Simulation summary

According to r2SCAN, Y2CoPt3Ga4 (P-4m2) has an absolute local spin moment on Co including SOC of 1.29 Bohr magnetons.
At the r2SCAN level, Ga3Cu2Zr2 (Cmcm, No. 63) shows a V_zz at the Cu nucleus of -1.37 ×10²¹ V/m², a (V_xx − V_yy)/V_zz at the Cu site of 0.28, an absolute value of eQV_zz/h at the copper nucleus of 7.30 MHz and a highest nuclear quadrupole resonance frequency of copper of 3.70 MHz.
According to r2SCAN, BaBON (P21/c, No. 14) has a splitting of the top two valence bands of 0.00 eV.
According to r²SCAN+rVV10, AlAu2Sc (Fm-3m, No. 225) has a magnetic moment per atom of 0.00 μB/atom.
According to r²SCAN+rVV10 with HSE06 band edges, monolayer HfS2 on Ta(111) (remark: the sheet didn't stay whole; this method failed a lab check: a barrier's change between two contacts, against spectra) has an electron injection barrier of 0.524 eV and a hole injection barrier of 1.529 eV.
According to r2SCAN, the (10-10) surface of Cr3Al2Ge (P-3m1) has an E_surf of 1.28 J m-2.
At the r²SCAN+rVV10 level, PtMn2S6 (C2/m, No. 12) (remark: without LO-TO splitting) shows a maximum zone-center phonon frequency (no LO-TO splitting) of 376 1/cm.
According to r2SCAN, aluminum diboride (AlB2) (P6/mmm, No. 191) has a superconducting pairing gap of 0.42 meV, a relative variation of the superconducting energy gap Δ of 99 %, a London penetration depth λ_L of 26 nm, a coherence length ξ of 520 nm, a phonon-enhanced Sommerfeld coefficient of 1.2 mJ/(K² mol of formula units) and a total DOS at the Fermi level (both spins) of 0.12 per eV per atom.
At the r2SCAN level, Ga12PdLa4 (Im-3m, No. 229) shows a shear modulus μ of 51.7 GPa, a Young's modulus of elasticity of 126 GPa, a Poisson's ratio ν of 0.22, a mass density of 7.06 g/cm^3, a bulk modulus B of 75.4 GPa and an elastic anisotropy (universal index) of 0.04.
According to r2SCAN, Sc8AsSe4S3 (R-3m, No. 166) has a colour parameter L* of 64, a CIELAB a* of 17, a b* value of 29 and a CIE 1976 a,b chroma of 34.
According to r2SCAN, TiZnCu2S4 (I-42m, No. 121) (remark: signs depend on the cell's orientation) has a second-order nonlinear coefficient d14 of -65.8 pm/V.
At the r2SCAN level, α-hexacelsian (barium aluminosilicate) shows a V_zz at the Ba nucleus of 2.28 ×10²¹ V/m², a (V_xx − V_yy)/V_zz at the Ba site of 0.00, an absolute value of eQV_zz/h at the barium nucleus of 13.0 MHz, a highest nuclear quadrupole resonance frequency of barium of 6.49 MHz, a V_zz at the Al nucleus of -0.85 ×10²¹ V/m² and a (V_xx − V_yy)/V_zz at the Al site of 0.00.
According to r²SCAN with HSE06 band edges, the H_i defect in Al4BaO7 (Pmn21, No. 31) (optimal growth conditions for forming the defect) (remark: further charges may be stable) has an E_f(q = +1, E_F = E_VBM) of -2.48 eV and an E_f(q = -1, E_F = E_VBM) of 6.36 eV.
According to r²SCAN + spin-orbit coupling, holes in CdMg2O3 (P-3m1, No. 164) has a thermopower at 300 K for a doping level of 1e+18 cm⁻³ of 792 μV K⁻¹, a thermopower at 300 K for a doping level of 1e+19 cm⁻³ of 594 μV K⁻¹, a thermopower at 300 K for a doping level of 1e+20 cm⁻³ of 396 μV K⁻¹ and a thermopower at 300 K for a doping level of 1e+21 cm⁻³ of 204 μV K⁻¹.
According to r2SCAN, Cr5FrS8 (C2/m, No. 12) has an electron DOS mass m_de of 3.9 mₑ, an electron effective density of states (Nc) at 300 K of 1.9e+20 cm⁻³, an energy distance to the next-lowest conduction band with the same spin orientation of 0.08 eV, a hole effective mass m_p* of 2.0 mₑ, a hole DOS effective mass of 4.3 mₑ and a valence band effective density of states N_v at 300 K of 2.2e+20 cm⁻³.
According to r²SCAN+U, K2MnSO4F3 (P21/c, No. 14) has an effective mass of holes at 19° to the a-axis of 2.9 mₑ and a hole effective mass at 19° from the normal to the ab plane of 13 mₑ.
At the r2SCAN level, Hf3O (R-3c) (remark: metallic, and in good metals electrons carry most of the heat) shows an electronic thermal conductivity from the Wiedemann–Franz law at 300 K of 15 W m⁻¹ K⁻¹, a bulk modulus divided by modulus of rigidity of 1.87, a speed of longitudinal sound waves of 4.50 km s⁻¹, a S-wave velocity V_S of 2.52 km s⁻¹, an average sound speed v_avg of 2.80 km s⁻¹, a Debye temperature T_D of 323 K and a lower limit of lattice thermal conductivity of 0.80 W m⁻¹ K⁻¹.
According to r2SCAN, Ce2RhIn8 (P4/mmm) has a largest sphere-integrated spin magnetisation of 0.96 Bohr magnetons. In the lab, Ce2RhIn8 (P4/mmm) shows an ordered moment of 0.55 μB (alternating CeRhIn5 and CeIn3 layers, for Ce, neutron scattering).
According to LDA, C12H6N2O2S (P21/c, No. 14) (at 6 GPa) has a calculated min. direct gap of 1.945 eV.
According to r²SCAN with HSE06 band edges, Ho on the Ag site in AgNO3 (#161) (atomic chemical potentials pinned by the products of host decomposition) (remark: further charges may be stable) has a defect formation energy E^f for a mid-gap Fermi level of 2.85 eV.
According to r2SCAN, TiAg2Cl6 (R-3, No. 148) has a lowest q = 0 optical phonon frequency ν_opt (minus sign if imaginary) of 30.90 1/cm, a one-third of the trace of the high-frequency dielectric tensor of 4.832 and a polarization-averaged long-wavelength refractive index of 2.198.
At the r²SCAN+rVV10 level, a hexagonal PdTe (0001)/triclinic CaGe2O5 (10-1) stack shows a minimum atom–atom distance between film and substrate of 2.12 Å and an interface dipole potential step ΔV of -1.87 eV.
According to r²SCAN+rVV10, kurnakovite (MgB3O3(OH)5·5H2O) has a C44 of 15.4 GPa, a C55 of 21.4 GPa, a C66 of 18.6 GPa, a C14 of 0.8 GPa, a C15 of 0.8 GPa and a C16 of -2.1 GPa.
According to r²SCAN+rVV10, C8H5Mn2NO8 (P-1, No. 2) has an avg. Bader charge (N) of -1.35 e, an avg. Bader charge (H) of 0.42 e, an avg. Bader charge (Mn) of 1.59 e, an avg. Bader charge (C) of 0.80 e and an avg. Bader charge (O) of -1.29 e.
At the r2SCAN level, RaCdAs2O7 (P-1) shows an energy above the convex hull of 0.0 meV/atom, a cohesive energy (E_coh) of 4.41 eV atom⁻¹, a mass density of 5.96 g/cm^3 and a spin-orbit-corrected formation energy per atom of -1.844 eV atom⁻¹.
According to r2SCAN, Li2BaSiO4 (P63cm) (at 300 K) has a cubic-to-harmonic force ratio in percent at classical thermal displacements of 16, a four-phonon share of heat-carrying phonon scattering in per cent of 12 and a 100 × κ_C/(κ_P + κ_C) of 44.
According to r2SCAN, Si3As4 (P-43m, No. 215) has an incompressibility of 66 GPa.
At the AM05 level, Pb2HgBa4 (R-3m, No. 166) (remark: doubtful: it includes the strain energy of another functional's geometry) shows a ΔE_f of -0.55 eV atom⁻¹.
At the HSE06+D3 level, ZrSe2 (P-3m1) shows a calculated energy band gap of 0.54 eV. Experimentally, it has a band gap of 1.18 eV.
According to r²SCAN + spin-orbit coupling, negative charge carriers (e⁻) in ordered In0.5Al0.5As (R3m, No. 160) has a thermopower at 600 K for a doping level of 1e+18 cm⁻³ of -284 μV K⁻¹, a thermopower at 600 K for a doping level of 1e+19 cm⁻³ of -138 μV K⁻¹ and a thermopower at 600 K for a doping level of 1e+20 cm⁻³ of -114 μV K⁻¹.
According to r²SCAN+rVV10, VPbLiO4 (P21/m, No. 11) has an effective electron mass in the b direction of 1.2 mₑ, a [101]-direction electron mass of 1.6 mₑ and a m_e* (19° from [10−1]) of 35 mₑ.
At the r²SCAN + spin-orbit coupling level, Ba2LaAg5Se6 (C2/m) shows an intrinsic thermopower at 900 K with a scattering rate proportional to the density of states of -481 μV K⁻¹.